DFT results

Formula & Symmetry & Case & Theory & Remark & Result & lab value \\
\hline
NaLi2F3 & No. 71 & - & PBE+D3(BJ) & - & m_e* 0.72 m0 & - \\
HfTiRe2 & Fm-3m & - & r2SCAN, Reuss's bound at 300 K & - & Reuss bulk modulus K_R at room temperature (r2SCAN) 220 GPa & - \\
Ti6Mn7H2 & No. 5 & double counting: fixed, kelvin: 600 & PBEsol+DMFT at 600 K with a fixed double counting & - & magnetic-ion contribution to the states at the poorer edge of the DMFT gap (0 if there is no gap or a wide band sets it) 0.0 % & - \\
SiF4 & No. 217 & - & r2SCAN+D4 & - & mean atomic volume 14.8 Å^3/atom & volume = 15.83 Å³/atom (diffraction) \\
NiAs-type ScTe & - & - & r2SCAN+rVV10 & - & mass per unit volume 5.66 g/cm^3; E_hull (compound itself excluded from the hull) -16 meV per atom; E_coh 4.72 eV per atom; DOS at E_F 0.68 per eV per atom & density = 5.65 g/cm³ (hexagonal, 298 K) \\
Sr2Mn2NiSb4 & No. 99 & - & r2SCAN & - & mass per unit volume 6.07 g/cm^3; E_coh 3.44 eV per atom; DOS at E_F 0.367 per eV per atom & - \\
PdPtAu2 & No. 166 & - & r2SCAN & - & mass per unit volume 17.79 g/cm^3; E_coh 4.18 eV per atom; DOS at E_F 0.52 per eV per atom & - \\
LiI & No. 221 & - & LDA & - & mean high-frequency relative permittivity 4.588; directionally averaged long-wavelength refractive index 2.142; extraordinary minus ordinary refractive index 0.000 & LiI (Fm-3m): electronic permittivity = 3.8, refractive index = 1.955 (at 589.3 nm) \\
Zn3SiSe & P3m1 & sheet, 2 layers & r2SCAN+D3(BJ) & - & cleaving energy 0.42 J/m^2 & - \\
TlRa2NbO6 & No. 225 & temperature: 300, carriers: electrons, doping: 19 & r2SCAN & - & electron mobility μ_e at room temperature along the second-highest-mobility axis (AMSET) 104 cm²/(V s); ratio of POP to total scattering rate for electrons in the pristine crystal at room temperature 90 %; electron mobility at n = 10¹⁹ cm⁻³ and 300 K (AMSET) 168 cm²/(V s); σ (AMSET, n_e = 10¹⁹ cm⁻³, T = 300 K) 269 S/cm; electron deformation potential 9.4 eV; electronic dielectric constant supplied to AMSET 5.2 & - \\
BaNiP2 & No. 63 & - & r2SCAN & - & formation enthalpy -0.92 eV per atom & - \\
CuNi3O4 & No. 65 & - & r2SCAN+U & the magnetic order is undecided & largest atomic magnetic moment 1.66 μ_B; saturation magnetic polarisation J_s 0.00 T & - \\
B3 ZnO & - & - & PET-OMAD-S (machine-learned potential) & - & mean phonon thermal conductivity κ_ph at a temperature of 300 K 52.59 W/mK; mean κ_lat of the monoisotopic crystal at room temperature 58.35 W/mK & ZnO (P63mc): thermal conductivity = 60 W/(m K) (ceramic, 298 K, 0.5% porosity) \\
PdGe & Pm-3m & - & r2SCAN & - & net spin moment 0.00 μB per atom & - \\
hexagonal close-packed Ag & - & +0.5% equibiaxial strain in (0001) & EAM (force field) & - & frequency of the lowest Γ-point optical mode (negative values denote imaginary frequencies) 79.28 1/cm & - \\
SrCdO2 & No. 166 & - & r2SCAN & - & mass per unit volume 6.49 g/cm^3; E_hull (compound itself excluded from the hull) 23 meV per atom; E_coh 4.24 eV per atom & - \\